Simulation summary

C₂₂H₁₈Ag₄N₄O₈ in P1̄, triclinic | HSE06 | calculated band gap: 3.1 eV
MnNa₂Ge₂Se₆ in I4/mcm, tetragonal | PBE0 | calculated band gap: 3.3 eV [measured: optical gap 1.93 eV (an indirect gap, at an unstated temperature, by UV-vis-NIR spectroscopy)]